Calculated properties

ZrV2S5Te (P3m1, #156), at the lattice parameters of V2MoS5Te by r²SCAN+rVV10 => net magnetization 0.21 μ_B/atom
Ni4Pt2PdFe (P-4m2, #115), P = 12 GPa by PBEsol => net magnetization 0.81 μ_B/atom
TaNiPt6 (Fmmm) by r2SCAN => net magnetization 0.00 μ_B/atom
YBaTlSi3O9 (P-1, #2) by r2SCAN => net magnetization 0.00 μ_B/atom
NpCaNa2Br8 (P2/m, #10) by r²SCAN+U => net magnetization 0.00 μ_B/atom
Ti2CrTe4 (C2/m, #12), 120° magnetic spiral by LDA => net magnetization 0.00 μ_B/atom
FeMnB2 (Amm2, #38), (001) biaxial strain, ε = +3% by AM05 => net magnetization 0.77 μ_B/atom; vs measured: unstrained FeMnB2 (alloy, Pnma): saturation moment per atom = 0.6816 μB (magnetometry)
Cu6Ni2Ru3Co3 (Amm2, #38) by N12 => net magnetization 0.23 μ_B/atom
Cu11Y6O24 (P-1, #2) by r2SCAN => net magnetization 0.07 μ_B/atom
MnPdTeO6 (P312) by r²SCAN+U => net magnetization 0.00 μ_B/atom
YMnSiN (P4/nmm) by r2SCAN => net magnetization 0.00 μ_B/atom
B1 plutonium monosulphide by rMS-RPBEl => net magnetization 2.88 μ_B/atom
Tc2LuSiC (Immm, #71) by r2SCAN => net magnetization 0.00 μ_B/atom
samarium disulfide (C2/m, #12) by r2SCAN (remark: 4f moments left out) => net magnetization 0.00 μ_B/atom
TaHfC2 (Fd-3m, #227) by r2SCAN => net magnetization 0.00 μ_B/atom
MoCaLi2Cl8 (P-1, #2) by r²SCAN+U+rVV10 => net magnetization 0.00 μ_B/atom
U3Rh4Sn13 (Pm-3n) by r2SCAN => net magnetization 0.00 μ_B/atom
Zn10Co2Y (Fmmm, #69) by r2SCAN => net magnetization 0.23 μ_B/atom
Re3CN (P-3m1, #164) by r2SCAN => net magnetization 0.00 μ_B/atom
Li4Fe3Cr3Nb2O16 (Cm) by r²SCAN+U => net magnetization 0.29 μ_B/atom
Fr2Pu3O14Te2 (P-1, #2) by r²SCAN+U => net magnetization 0.29 μ_B/atom
Cd2CN2S (P-4m2, #115) by HSE06 => net magnetization 0.00 μ_B/atom
beta-iron monoboride (Pnma, #62) by PBEsol => net magnetization 0.56 μ_B/atom; vs measured: saturation moment per atom = 0.55 μB (beta-FeB type, 4 K, magnetometry)
C15 PuNi2 (Fd-3m) by PBEsol => net magnetization 1.68 μ_B/atom
In3Ag (R-3m, #166) by r2SCAN => net magnetization 0.00 μ_B/atom
GaMn3 (Fm-3m, #225) by r2SCAN => net magnetization 0.95 μ_B/atom; vs measured: GaMn3 (cubic D0_3, Fm-3m): saturation moment per atom = 0.133 μB (film, 300 K, on V-buffered MgO, possible atomic disorder)
Co3PbCs2F12 (P-1, #2) by r²SCAN+U => net magnetization 0.17 μ_B/atom
Ni2Co15Zr2 (R-3m, #166) by r2SCAN => net magnetization 1.34 μ_B/atom
C18H10O3NSF5 (P2_1, #4) by HSE06+D3 => net magnetization 0.00 μ_B/atom
GaTi6C3 (P2_1/m, #11) by r2SCAN => net magnetization 0.04 μ_B/atom
Ba6RhSe2Br3 (C2/m) by r²SCAN+rVV10 => net magnetization 0.14 μ_B/atom
Ni8Ga (I4/mmm) by HSE06 => net magnetization 0.63 μ_B/atom